formula; space group; case; theory; cell volume per atom [A^3/atom]; experiment
AlFe2GaPt2Ti2; P-4m2, no. 115; -; r2SCAN meta-GGA; 13.9; -
HfSe2; R-3m, no. 166; external pressure of 1 GPa; r²SCAN+D3(BJ); 24.9; -
rhombohedral BaO3Ti; -; -; SevenNet-l3i5 (machine-learned potential); 13.6; volume 12.85 Å³/atom (diffraction)
ordered HgSe0.8Te0.2; R-3m, no. 166; -; HSE06 hybrid DFT; 24.4; -